First-principles data

delafossite AgAlO2 (No. 166), at 6 GPa | PET-OMAD-S (machine-learned potential) | lowest zone-center optical phonon frequency (negative if imaginary) 92.43 cm^-1 | mean linear expansion coefficient α at 300 K 6.237 ×10⁻⁶ K⁻¹ | α⊥c(300 K) 8.605 ×10⁻⁶ K⁻¹ | linear thermal expansivity along c at 300 K 1.502 ×10⁻⁶ K⁻¹ | thermodynamic Grüneisen parameter γth at 300 K 1.256 | isobaric heat capacity Cp at T = 300 K 72.72 J/(mol K)
V3Ag (No. 65) | PET-OMAD-S (machine-learned potential) | lowest zone-center optical phonon frequency (negative if imaginary) 40.11 cm^-1 | mean linear expansion coefficient α at 300 K 10.26 ×10⁻⁶ K⁻¹ | thermodynamic Grüneisen parameter γth at 300 K 1.764 | isobaric heat capacity Cp at T = 300 K 94.84 J/(mol K) | S at 298.15 K 128.32 J/(mol K)
ScAlO3 (No. 11) | DFT-r2SCAN | lowest zone-center optical phonon frequency (negative if imaginary) 124.3 cm^-1 | mean linear expansion coefficient α at 300 K 4.467 ×10⁻⁶ K⁻¹ | thermodynamic Grüneisen parameter γth at 300 K 0.892 | isobaric heat capacity Cp at T = 300 K 86.55 J/(mol K) | S at 298.15 K 69.15 J/(mol K); vs measured: ScAlO3 (Pnma): linear thermal expansion coefficient = 9 10⁻⁶/K (283 to 1373 K, high-temperature X-ray powder diffraction)
Ge (P43212) | DFT-r2SCAN | lowest zone-center optical phonon frequency (negative if imaginary) 63.44 cm^-1 | mean linear expansion coefficient α at 300 K 7.459 ×10⁻⁶ K⁻¹ | thermodynamic Grüneisen parameter γth at 300 K 0.733 | isobaric heat capacity Cp at T = 300 K 23.41 J/(mol K) | S at 298.15 K 32.92 J/(mol K); vs measured: Ge (Fd-3m): linear thermal expansion coefficient = 5.75 10⁻⁶/K (300 K, handbook value), Grüneisen parameter = 0.72 (298 K); Ge (cubic, Fd-3m): heat capacity = 23.4 J/(mol K) (single crystal), standard entropy = 31 J/(mol K)
cristobalite-type BPO4 (I-4) | PET-OMAD-S (machine-learned potential) | lowest zone-center optical phonon frequency (negative if imaginary) 222.1 cm^-1 | mean linear expansion coefficient α at 300 K 3.570 ×10⁻⁶ K⁻¹ | α⊥c(300 K) 5.705 ×10⁻⁶ K⁻¹ | linear thermal expansivity along c at 300 K -0.699 ×10⁻⁶ K⁻¹ | thermodynamic Grüneisen parameter γth at 300 K 0.266 | isobaric heat capacity Cp at T = 300 K 80.16 J/(mol K); vs measured: linear thermal expansion coefficient = 9 10⁻⁶/K (298 to 1273 K), linear thermal expansion coefficient = 12.9 10⁻⁶/K (powder, in the basal plane, 298 to 1173 K, high-temperature X-ray diffraction), linear thermal expansion coefficient = 2.1 10⁻⁶/K (low-cristobalite type, along c, 298 to 1173 K, powder XRD)
BaSrAuAs (F-43m) | DFT-PBEsol | lowest zone-center optical phonon frequency (negative if imaginary) 59.59 cm^-1 | mean linear expansion coefficient α at 300 K 17.72 ×10⁻⁶ K⁻¹ | thermodynamic Grüneisen parameter γth at 300 K 1.652 | isobaric heat capacity Cp at T = 300 K 100.84 J/(mol K) | S at 298.15 K 200.52 J/(mol K) | birefringence (ne − no) 0.000
Al2STe2 (Imm2) | DFT-r2SCAN | lowest zone-center optical phonon frequency (negative if imaginary) 77.57 cm^-1 | mean linear expansion coefficient α at 300 K 8.681 ×10⁻⁶ K⁻¹ | thermodynamic Grüneisen parameter γth at 300 K 0.485 | isobaric heat capacity Cp at T = 300 K 112.65 J/(mol K) | S at 298.15 K 166.00 J/(mol K)
Pd2CuIn (P4/mmm) | DFT-PBEsol | lowest zone-center optical phonon frequency (negative if imaginary) 114.2 cm^-1 | mean linear expansion coefficient α at 300 K 12.71 ×10⁻⁶ K⁻¹ | thermodynamic Grüneisen parameter γth at 300 K 2.309 | isobaric heat capacity Cp at T = 300 K 99.04 J/(mol K) | S at 298.15 K 147.92 J/(mol K)
CdSiPAs (No. 24) | DFT-PBEsol | lowest zone-center optical phonon frequency (negative if imaginary) 51.25 cm^-1 | mean linear expansion coefficient α at 300 K 4.503 ×10⁻⁶ K⁻¹ | thermodynamic Grüneisen parameter γth at 300 K 0.613 | isobaric heat capacity Cp at T = 300 K 88.48 J/(mol K) | S at 298.15 K 121.60 J/(mol K)
HgCd3Se2Te2 (Cmm2) | DFT-PBEsol | lowest zone-center optical phonon frequency (negative if imaginary) 22.38 cm^-1 | mean linear expansion coefficient α at 300 K 3.517 ×10⁻⁶ K⁻¹ | thermodynamic Grüneisen parameter γth at 300 K 0.376 | isobaric heat capacity Cp at T = 300 K 194.40 J/(mol K) | S at 298.15 K 378.80 J/(mol K)
CaMg5As4 (No. 164) | DFT-PBEsol | lowest zone-center optical phonon frequency (negative if imaginary) 64.24 cm^-1 | mean linear expansion coefficient α at 300 K 15.35 ×10⁻⁶ K⁻¹ | thermodynamic Grüneisen parameter γth at 300 K 1.440 | isobaric heat capacity Cp at T = 300 K 236.3 J/(mol K) | S at 298.15 K 318.4 J/(mol K)
rutile SnO2 (P42/mnm) | DFT-r2SCAN | lowest zone-center optical phonon frequency (negative if imaginary) 118.3 cm^-1 | mean linear expansion coefficient α at 300 K 3.191 ×10⁻⁶ K⁻¹ | α⊥c(300 K) 2.837 ×10⁻⁶ K⁻¹ | linear thermal expansivity along c at 300 K 3.899 ×10⁻⁶ K⁻¹ | thermodynamic Grüneisen parameter γth at 300 K 0.774 | isobaric heat capacity Cp at T = 300 K 55.35 J/(mol K); vs measured: linear thermal expansion coefficient = 4.1 10⁻⁶/K, linear thermal expansion coefficient = 4 10⁻⁶/K (in the basal plane, 295 K), linear thermal expansion coefficient = 3.7 10⁻⁶/K (rutile, along c), Grüneisen parameter = 0.892 (rutile, 298 K, thermodynamic, from measured expansion, bulk modulus and heat capacity), heat capacity = 53.2 J/(mol K) (298.15 K)
Hf3TiCN3 (Pmmm) | DFT-PBEsol | lowest zone-center optical phonon frequency (negative if imaginary) 124.4 cm^-1 | mean linear expansion coefficient α at 300 K 6.429 ×10⁻⁶ K⁻¹ | thermodynamic Grüneisen parameter γth at 300 K 1.853 | isobaric heat capacity Cp at T = 300 K 157.04 J/(mol K) | S at 298.15 K 160.88 J/(mol K)
Mg2Sc6C (No. 225) | DFT-r2SCAN | lowest zone-center optical phonon frequency (negative if imaginary) 55.45 cm^-1 | mean linear expansion coefficient α at 300 K 9.120 ×10⁻⁶ K⁻¹ | thermodynamic Grüneisen parameter γth at 300 K 0.984 | isobaric heat capacity Cp at T = 300 K 210.24 J/(mol K) | S at 298.15 K 252.09 J/(mol K)
γ-TiAl | DFT-r2SCAN | lowest zone-center optical phonon frequency (negative if imaginary) 279.9 cm^-1 | mean linear expansion coefficient α at 300 K 8.638 ×10⁻⁶ K⁻¹ | thermodynamic Grüneisen parameter γth at 300 K 1.347 | isobaric heat capacity Cp at T = 300 K 45.74 J/(mol K) | S at 298.15 K 47.14 J/(mol K); vs measured: TiAl (δ): standard entropy = 52.3 J/(mol K) (298 K); TiAl (γ, P4/mmm): linear thermal expansion coefficient = 11 10⁻⁶/K (polycrystal, 300 K)
MgAl2Se4 (No. 111) | DFT-r2SCAN | lowest zone-center optical phonon frequency (negative if imaginary) 94.87 cm^-1 | mean linear expansion coefficient α at 300 K 6.462 ×10⁻⁶ K⁻¹ | thermodynamic Grüneisen parameter γth at 300 K 0.574 | isobaric heat capacity Cp at T = 300 K 158.27 J/(mol K) | S at 298.15 K 218.47 J/(mol K)
Y3Al (No. 221) | DFT-PBEsol | lowest zone-center optical phonon frequency (negative if imaginary) 114.2 cm^-1 | mean linear expansion coefficient α at 300 K 12.63 ×10⁻⁶ K⁻¹ | thermodynamic Grüneisen parameter γth at 300 K 1.274 | isobaric heat capacity Cp at T = 300 K 100.88 J/(mol K) | S at 298.15 K 159.76 J/(mol K)
YSbO4 (No. 65) | DFT-PBEsol | lowest zone-center optical phonon frequency (negative if imaginary) 98.45 cm^-1 | mean linear expansion coefficient α at 300 K 2.735 ×10⁻⁶ K⁻¹ | thermodynamic Grüneisen parameter γth at 300 K 0.556 | isobaric heat capacity Cp at T = 300 K 115.68 J/(mol K) | S at 298.15 K 118.08 J/(mol K)
ordered GaP0.4As0.4Sb0.2 (No. 119) | DFT-PBEsol | lowest zone-center optical phonon frequency (negative if imaginary) 47.17 cm^-1 | mean linear expansion coefficient α at 300 K 4.972 ×10⁻⁶ K⁻¹ | thermodynamic Grüneisen parameter γth at 300 K 0.627 | isobaric heat capacity Cp at T = 300 K 45.88 J/(mol K) | S at 298.15 K 64.80 J/(mol K)
Hf2NbAlC4 (No. 47) | PET-OMAD-S (machine-learned potential) | lowest zone-center optical phonon frequency (negative if imaginary) 104.1 cm^-1 | mean linear expansion coefficient α at 300 K 7.737 ×10⁻⁶ K⁻¹ | thermodynamic Grüneisen parameter γth at 300 K 1.982 | isobaric heat capacity Cp at T = 300 K 153.04 J/(mol K) | S at 298.15 K 152.96 J/(mol K)
MgCdHgS3 (Cm) | DFT-PBEsol | lowest zone-center optical phonon frequency (negative if imaginary) 36.90 cm^-1 | mean linear expansion coefficient α at 300 K 2.566 ×10⁻⁶ K⁻¹ | thermodynamic Grüneisen parameter γth at 300 K 0.293 | isobaric heat capacity Cp at T = 300 K 137.16 J/(mol K) | S at 298.15 K 213.72 J/(mol K)
TiW (No. 65) | PET-OMAD-S (machine-learned potential) | lowest zone-center optical phonon frequency (negative if imaginary) 133.6 cm^-1 | mean linear expansion coefficient α at 300 K 7.776 ×10⁻⁶ K⁻¹ | thermodynamic Grüneisen parameter γth at 300 K 1.720 | isobaric heat capacity Cp at T = 300 K 47.76 J/(mol K) | S at 298.15 K 67.82 J/(mol K)
InGa2PAs2 (No. 8) | DFT-r2SCAN | lowest zone-center optical phonon frequency (negative if imaginary) 66.22 cm^-1 | mean linear expansion coefficient α at 300 K 5.489 ×10⁻⁶ K⁻¹ | thermodynamic Grüneisen parameter γth at 300 K 0.725 | isobaric heat capacity Cp at T = 300 K 138.30 J/(mol K) | S at 298.15 K 194.22 J/(mol K)
Ba2GaTaO6 (No. 123) | DFT-PBEsol | lowest zone-center optical phonon frequency (negative if imaginary) 93.35 cm^-1 | mean linear expansion coefficient α at 300 K 10.09 ×10⁻⁶ K⁻¹ | thermodynamic Grüneisen parameter γth at 300 K 1.852 | isobaric heat capacity Cp at T = 300 K 209.9 J/(mol K) | S at 298.15 K 238.4 J/(mol K)
TaB2 (No. 166) | DFT-r2SCAN | lowest zone-center optical phonon frequency (negative if imaginary) 337.0 cm^-1 | mean linear expansion coefficient α at 300 K 4.636 ×10⁻⁶ K⁻¹ | α⊥c(300 K) 4.941 ×10⁻⁶ K⁻¹ | linear thermal expansivity along c at 300 K 4.026 ×10⁻⁶ K⁻¹ | thermodynamic Grüneisen parameter γth at 300 K 1.292 | isobaric heat capacity Cp at T = 300 K 53.04 J/(mol K); vs measured: TaB2 (AlB2 type, P6/mmm): heat capacity = 48.12 J/(mol K); TaB2 (P6/mmm): linear thermal expansion coefficient = 8.2 10⁻⁶/K, linear thermal expansion coefficient = 5.85 10⁻⁶/K (polycrystal, in the basal plane, 298 to 1023 K, high-temperature X-ray diffraction), linear thermal expansion coefficient = 7.14 10⁻⁶/K (polycrystal, along c, 298 to 1023 K, high-temperature X-ray diffraction)
Sc4YN5 (No. 71) | DFT-PBEsol | lowest zone-center optical phonon frequency (negative if imaginary) 154.7 cm^-1 | mean linear expansion coefficient α at 300 K 8.431 ×10⁻⁶ K⁻¹ | thermodynamic Grüneisen parameter γth at 300 K 1.867 | isobaric heat capacity Cp at T = 300 K 197.2 J/(mol K) | S at 298.15 K 169.2 J/(mol K)
Rh2Ni (No. 71) | PET-OMAD-S (machine-learned potential) | lowest zone-center optical phonon frequency (negative if imaginary) 162.5 cm^-1 | mean linear expansion coefficient α at 300 K 7.977 ×10⁻⁶ K⁻¹ | thermodynamic Grüneisen parameter γth at 300 K 2.002 | isobaric heat capacity Cp at T = 300 K 70.83 J/(mol K) | S at 298.15 K 88.29 J/(mol K)
AuPt2 (No. 164) | DFT-PBEsol | lowest zone-center optical phonon frequency (negative if imaginary) 59.38 cm^-1 | mean linear expansion coefficient α at 300 K 9.797 ×10⁻⁶ K⁻¹ | α⊥c(300 K) 7.670 ×10⁻⁶ K⁻¹ | linear thermal expansivity along c at 300 K 14.05 ×10⁻⁶ K⁻¹ | thermodynamic Grüneisen parameter γth at 300 K 2.727 | isobaric heat capacity Cp at T = 300 K 76.89 J/(mol K)
Sr2AlVO6 (Fm-3m) | DFT-PBEsol | lowest zone-center optical phonon frequency (negative if imaginary) 104.2 cm^-1 | mean linear expansion coefficient α at 300 K 9.744 ×10⁻⁶ K⁻¹ | thermodynamic Grüneisen parameter γth at 300 K 1.846 | isobaric heat capacity Cp at T = 300 K 196.1 J/(mol K) | S at 298.15 K 189.7 J/(mol K) | ⟨ε∞⟩ 6.312
Al5P2As3 (I-4m2) | PET-OMAD-S (machine-learned potential) | lowest zone-center optical phonon frequency (negative if imaginary) 72.15 cm^-1 | mean linear expansion coefficient α at 300 K 2.643 ×10⁻⁶ K⁻¹ | thermodynamic Grüneisen parameter γth at 300 K 0.355 | isobaric heat capacity Cp at T = 300 K 216.1 J/(mol K) | S at 298.15 K 263.9 J/(mol K)
HfNi2Ga (Fm-3m) | PET-OMAD-S (machine-learned potential) | lowest zone-center optical phonon frequency (negative if imaginary) 118.5 cm^-1 | mean linear expansion coefficient α at 300 K 14.08 ×10⁻⁶ K⁻¹ | thermodynamic Grüneisen parameter γth at 300 K 2.331 | isobaric heat capacity Cp at T = 300 K 98.48 J/(mol K) | S at 298.15 K 150.32 J/(mol K)
MgCd4Te5 (I-4m2) | DFT-r2SCAN | lowest zone-center optical phonon frequency (negative if imaginary) 31.29 cm^-1 | mean linear expansion coefficient α at 300 K 4.062 ×10⁻⁶ K⁻¹ | thermodynamic Grüneisen parameter γth at 300 K 0.423 | isobaric heat capacity Cp at T = 300 K 242.2 J/(mol K) | S at 298.15 K 463.4 J/(mol K)